Compound & Symmetry & Case & expt. & Method & Remark & Result \\
\hline
rhenium tetraphosphide & Pbca, #61 & - & - & r2SCAN & - & elastic constant C11 347 GPa; elastic constant C12 68.8 GPa; elastic constant C13 52.3 GPa; elastic constant C22 301 GPa; elastic constant C23 124 GPa; elastic constant C33 345 GPa \\
IrAl7 & Cmmm, #65 & - & - & PBEsol & - & atomic volume 15.1 Å3/atom \\
In2Mo3O12 & Pbcn & - & - & r2SCAN & - & electron Fröhlich coupling constant 9.36; mean polar LO phonon energy 51 meV \\
PbGeSi4 & P3m1, #156 & - & - & HSE06 & - & formation energy per atom 0.23 eV per atom \\
Pb4Ga4GeS12 & P-42_1c, #114 & (001) plane strained biaxially by +3.6%, remaining dimensions unchanged & - & PBEsol & - & total energy per atom referenced to zero strain 12.99 meV/atom; average in-plane stress (tensile positive) 2.229 GPa \\
Sr2ZnBiP & P2_1/m, #11 & self-trapped hole polaron & - & r2SCAN+rVV10 & no self-trapped carrier was found & trapping energy 0.00 eV \\
Sr11Ga4Sn3 & Fm-3m, #225 & dilute Al impurity & - & r2SCAN & it replaces Sr; with a chemical potential of 0.0 eV for the replaced atom & impurity solution energy relative to its pure element -1.07 eV \\
substitutional N on the Si site at the CoSi2(001)/Si(001) interface, sevenfold structure & - & impurity sheet density 1.69×10¹⁴ cm⁻² & - & r2SCAN & another sort of site lies lower; a lone dopant may differ; an idealized interface; this method failed its lab check & electron injection barrier at the contact 0.48 eV; hole Schottky barrier height 0.29 eV \\
zincite (zinc oxide) & - & defect pair of a Li-for-Zn substitution and a S-for-O substitution & - & HSE06 & - & metastable (2+/+) CTL above the VBM 0.05 eV; metastable (2+/+) CTL below the CBM 2.48 eV; metastable (+/0) CTL above the VBM 1.15 eV; metastable (+/0) CTL below the CBM 1.38 eV; metastable (0/-) CTL above the VBM 0.74 eV; metastable (0/-) CTL below the CBM 1.79 eV \\
barium metaniobate & Pmma, #51 & (001)-plane biaxial strain: +1.2% & unstrained BaNb2O6 (P21/c): volume = 13.86 Å³/atom (diffraction) & r2SCAN & - & atomic volume 14.3 Å3/atom \\
crystalline Al3Tc on amorphous ZrO2 & - & - & - & r2SCAN with HSE06 band edges & a learned potential made the glass; doubtful & Schottky barrier to the valence band 4.062 eV \\
BaAu2GeSe4 & I222, #23 & calculated at 300 K & - & r2SCAN+rVV10 & - & phonon frequency below which 50% of the heat is carried 24 cm^-1; phonon frequency below which 90% of the heat is carried 69 cm^-1 \\